Computed values

formula	symmetry	case	functional	result	experiment
Pb₅S₂I₆	C2/m	geometry from r2SCAN plus rVV10 nonlocal correlation	HISS	calculated bandgap 2.7 eV	band gap 1.73 eV (diffuse reflectance)
Y3CBi	P63/mmc	-	r²SCAN	formation energy per atom -0.7 eV/atom	-
β-gallium oxide	-	lithium–beryllium complex (Li_Ga–Be_Ga)	HSE	(0/1-) thermodynamic transition level above the valence band edge 1.25 eV; (0/1-) thermodynamic transition level below the conduction band edge 2.93 eV; (1-/2-) thermodynamic transition level above the valence band edge 1.89 eV; (1-/2-) thermodynamic transition level below the conduction band edge 2.29 eV; (2-/3-) thermodynamic transition level above the valence band edge 2.30 eV; (2-/3-) thermodynamic transition level below the conduction band edge 1.89 eV	-
Fr₂RbBiCl₆	P2₁/c	-	r2SCAN+rVV10	cell volume per atom 37 Å3/atom	-
Cu₄HfTe₄	I4̄2m	-	r2SCAN+rVV10	shear modulus 29 GPa; E-modulus 76 GPa	-
SrAg2GaSn	Imm2	-	vdW-DF3-opt2	density of states within about 0.2 eV of the Fermi energy 0.487 states/eV per atom	-
SrLaPtAu	Amm2	-	r²SCAN	strontium 4d density of states at the Fermi energy per eV per strontium atom 0.55; lanthanum 5d density of states at the Fermi energy per eV per lanthanum atom 1.22; lanthanum 4f density of states at the Fermi energy per eV per lanthanum atom 0.11; platinum 5d density of states at the Fermi energy per eV per platinum atom 0.13; gold 5d density of states at the Fermi energy per eV per gold atom 0.048	-
indium monotelluride	P6₃/mmc	-	r2SCAN+rVV10	in-plane (ab) hole effective mass 1.1 m₀; hole effective mass along c 0.10 m₀	InTe (I4/mcm): hole mass 0.2 m_e (in the basal plane, ARPES), hole mass 2 m_e (along c, ARPES)